Table 5. Electron affinity of some elements
Element	EA (kJ/mol)
Co	64
Ni	112
Cu	119
Zn	unbound
Ga	29
Ge	119